Simulation summary

## RbCaAlS3 (Cmcm)
r2SCAN+rVV10 results
m*_DOS (electrons): 0.66 m₀
Nc at room temperature: 1.4e+19 cm⁻³
energy separation between the two lowest conduction bands: 0.07 eV
valence-band hole effective mass: 1.2 m₀
density of states effective mass of holes: 3.2 m₀
valence band effective density of states Nv at room temperature: 1.4e+20 cm⁻³

## TaSe2S (Cmcm)
r2SCAN+rVV10 results
reflectivity for light of wavelength 450 nm: 33 %
reflectivity for light of wavelength 550 nm: 29 %
reflectivity for light of wavelength 633 nm: 31 %
reflectivity for light of wavelength 650 nm: 32 %

## LaSiF7 (P21/c), calculated at 300 K
r²SCAN results
lattice thermal conductivity along the a axis: 1.6 W/m·K
lattice thermal conductivity along [010]: 1.7 W/m·K
lattice part of the thermal conductivity along c: 1.8 W/m·K

## Ag4Zn2Ga5 (C2/m)
r²SCAN results
g(EF): 0.28 per eV per atom

## AgLiK2Rb2As2 (P-1)
vdW-DF results
average electron effective mass: 0.25 m₀

## W3Te4 (R-3)
r2SCAN+rVV10 results
DOS at the Fermi level (SOC included): 0.34 per eV per atom

## USbTe (P4/nmm)
LDA (VWN) results
DOS within ~0.2 eV of EF: 2.800 states/eV per atom
spin polarization near EF: 89.84 %
highest spin moment of any atom: 2.236 μ_B
observed: ordered moment 1.93 μB (tetragonal P4/nmm, single crystal, for U, magnetization)

## GaZn2Mg9Se12 (Cm)
HSEsol results
theoretical band gap with SOC: 1.24 eV
density ρ: 3.75 g/cm^3
E_hull (compound itself excluded from the hull): 75 meV per atom

## NiMg3O4 (Pm-3m), temperature: 300, grain: 20
Boltzmann equation in PET-OMat, on a structure that the potential relaxed and DFT didn't results
MLIP-BTE ⟨κ_lat⟩ at room temperature: 27.03 W/m·K
BTE-calculated κ_latt in the direction of easiest heat flow at room temperature (ML interatomic potential): 27.03 W/m·K
κL along the lowest-κ direction at room temperature (MLIP, BTE): 27.03 W/m·K
ratio of largest to smallest principal lattice thermal conductivity at room temperature from the phonon Boltzmann equation with a machine-learnt potential: 1.00
isotopically pure mean κL at room temperature (MLIP, BTE): 28.22 W/m·K
mean relative phonon linewidth at room temperature (BTE, machine-learning potential): 1.22 %

## WMo2Mn6 (Fmmm)
r²SCAN results
remark: doubtful
volume per atom: 14.4 Å^3/atom

## FeK4Te3 (C2/m)
r²SCAN results
max. atomic moment: 3.46 μ_B
μ0M: 0.00 T
energetic preference for ferromagnetism over the lowest-lying alternative ordering: -2 meV per magnetic atom

## Rh2TiSn (I4/mmm)
r²SCAN results
volume per atom: 15.5 Å^3/atom

## zinc-blende InP (F-43m)
AM05 results
formation enthalpy: -0.22 eV/atom
observed: formation enthalpy -75 kJ/mol, or -0.39 eV/atom (298 K, thermochemical tables)

## C14H19NO3 (P21)
r2SCAN+rVV10 results
nitrogen 2p occupation number per atom: 3.3
occupied N 2p band centre relative to the VBM: -4.56 eV

## LiAl(CO3)2·10H2O (P-1)
r2SCAN+rVV10 results
bulk modulus B: 21 GPa

## Hg3O2Cl2 (P21/c)
HSE06 results
theoretical bandgap energy: 1.34 eV